Laboratory data

According to lab measurements, Hf2TlC (Cr2AlC type (H-phase), P63/mmc, 8 atoms per cell) has a conventional cell volume of 139.7 Å³.

In the laboratory, KGaF4 (Pnma, Z = 8, diffraction) shows a conventional cell volume of 698.9 Å³.